First-principles data

We ran r2SCAN+rVV10 on CaLa2BiN (space group #123) and found that its interband ε2 (0.5 eV) is 31, its interband ε2 (0.75 eV) is 18, its interband ε2 (1 eV) is 14, its interband ε2 (1.25 eV) is 12, its interband ε2 (1.5 eV) is 6.2 and its interband ε2 (2 eV) is 2.1. When Tl3CeDy2S6 (space group #12) is calculated with HSE06 (remark: 4f levels left out), the theoretical least direct gap is 2.48 eV. We ran sX-LDA on B3P2Sb (space group #156) (biaxial ε_∥ = +0.75%, (0001) plane) and found that its theoretical band gap is 0.58 eV. When Sn4SiGe3 (space group Cm) (+1% uniaxial strain along [001], other dimensions held) is calculated with r2SCAN, the lowest optical phonon at the zone centre (negative if imaginary) is 41.84 cm⁻¹. We ran SG4 on K2BaSiSe4 (space group #121) and found that its theoretical band gap is 2.27 eV. We ran PET-OMat-S (machine-learned potential) on sodium lutetium sulfide (space group #166) and found that its volume is 22.0 Å³/atom. When NaLuS2 (R-3m) is measured, the volume is 21.69 Å³/atom (300 K, diffraction). We ran r2SCAN+U on Sr2V(BO3)2 (space group #166) and found that its mean electron effective mass is 0.55 m_e. We ran r2SCAN shifted to the HSE06 gap on BaSrMgF6 (space group #163) and found that its refractive index at long wavelengths is 1.42, its electronic permittivity is 2.01, its refractive index at 589 nm is 1.42, its birefringence at long wavelengths is 0.014, its birefringence at 589 nm is 0.014 and its Abbe number is 98. When the cobalt pyroborate (10-1) surface (space group #2) (O-terminated, with Co beneath) is calculated with r2SCAN+U, the filled surface states above valence top is 0.34 eV, the empty surface states below conduction bottom is 0.33 eV and the tensile surface stress averaged over directions is 0.7 N/m. We ran r2SCAN + spin-orbit coupling on Zr4FeSi (space group #124) and found that its magnetic anisotropy constant is -0.74 MJ/m³, its magnetic anisotropy energy is -0.53 meV per magnetic atom and its spin magnetisation is 0.08 T. When ordered Ba1.5Ca0.5Sn (space group #72) is calculated with r2SCAN, the vibrational free energy (50 K) is 14 meV/atom, the vibrational free energy (100 K) is 4 meV/atom, the vibrational free energy (200 K) is -30 meV/atom, the vibrational free energy (298 K) is -77 meV/atom, the vibrational free energy (600 K) is -264 meV/atom and the vibrational free energy (1000 K) is -572 meV/atom. When Be12Pd (space group I4/mmm) is calculated with HSE06, the density of states within about 0.4 eV of the Fermi level is 0.123 states/eV per atom.